DFT results

Calculations on SrCr2C2 (#139) (biaxially strained by +1% in the (001) plane) with DFT-r2SCAN yield a lowest optical phonon frequency at Γ (imaginary shown as negative) of 73.60 cm^-1.
Calculations on CaCu4P2 (R-3m) (+1% biaxial strain in the (0001) plane) with DFT-r2SCAN yield a lowest optical phonon frequency at Γ (imaginary shown as negative) of 64.36 cm^-1.
With HSE03+SOC, we obtain for Ti2MoNi (#123) a lowest optical phonon frequency at Γ (imaginary shown as negative) of 94.44 cm^-1.
With DFT-r2SCAN, we obtain for Cd3Hg3S2Se4 (#156) a lowest optical phonon frequency at Γ (imaginary shown as negative) of 16.21 cm^-1.
Calculations on Ba2SrCaS4 (#10) (+0.75% strain applied along the [100] axis) with DFT-PBEsol yield a lowest optical phonon frequency at Γ (imaginary shown as negative) of 68.70 cm^-1.
With DFT-r2SCAN, we obtain for Zn5S2Se3 (#44) (-2.4% strain applied along the [010] axis) a lowest optical phonon frequency at Γ (imaginary shown as negative) of 53.65 cm^-1, an average ε_∞ of 6.016 and a static refractive index n(0) averaged over directions of 2.453.
With PET-OMat-S (machine-learned potential), we obtain for TaV2 Laves phase (#227) a lowest optical phonon frequency at Γ (imaginary shown as negative) of 148.3 cm^-1.
With DFT-r2SCAN, we obtain for Li6YLuAs4 (#12) (biaxially strained by +3% in the (100) plane) a lowest optical phonon frequency at Γ (imaginary shown as negative) of 75.00 cm^-1.
With DFT-PBEsol, we obtain for Sn5S2Se2Te (R3m) (-1.2% biaxial strain in the (10-10) plane) a lowest optical phonon frequency at Γ (imaginary shown as negative) of 19.96 cm^-1.
Calculations on Sr2CrNbO6 (C2/m) (+2% uniaxial strain along [010]) with DFT-HSE06 (remark: not the ground state) yield a lowest optical phonon frequency at Γ (imaginary shown as negative) of -36.93 cm^-1.
Calculations on tetradymite (Bi2Te2S) (#166) ([11-20], [0001] shear strain component = +3.6%) with BEEF-vdW yield a lowest optical phonon frequency at Γ (imaginary shown as negative) of 31.75 cm^-1.
With DFT-r2SCAN, we obtain for AgCd2GaTe4 (#31) a lowest optical phonon frequency at Γ (imaginary shown as negative) of 28.27 cm^-1.
With PET-OMAD-S (machine-learned potential), we obtain for In2Ga2As3Sb (#156) (+1.6% [1-100] uniaxial strain, lateral dimensions fixed) a lowest optical phonon frequency at Γ (imaginary shown as negative) of 29.74 cm^-1.
With DFT-PBEsol, we obtain for IrCu2 (#12) a lowest optical phonon frequency at Γ (imaginary shown as negative) of 87.75 cm^-1.
Calculations on 3R-MoS2 (#160) (+1% strain applied along the [0001] axis) with rev-vdW-DF2 yield a lowest optical phonon frequency at Γ (imaginary shown as negative) of 280.5 cm^-1, an orientation-averaged phonon thermal conductivity at 300 K of 61.45 W m⁻¹ K⁻¹, an in-plane (⊥ c) lattice thermal conductivity at 300 K of 90.93 W m⁻¹ K⁻¹, a lattice thermal conductivity parallel to c (300 K) of 2.495 W m⁻¹ K⁻¹ and an average lattice thermal conductivity of the isotopically pure crystal at 300 K of 72.39 W m⁻¹ K⁻¹. As measured, unstrained MoS2 (P63/mmc) has a thermal conductivity of 52 W/(m K) (298 K, few-layer) and a thermal conductivity of 105 W/(m K) (in the basal plane, 295 K, beam-offset time-domain thermoreflectance). As measured, unstrained MoS2 (phase not stated) has a thermal conductivity of 4.75 W/(m K) (along c, 298 K, bulk, approximate value).
With DFT-HSE06, we obtain for Cu5Ga (#65) (biaxially strained by -1% in the (001) plane) a lowest optical phonon frequency at Γ (imaginary shown as negative) of 126.7 cm^-1.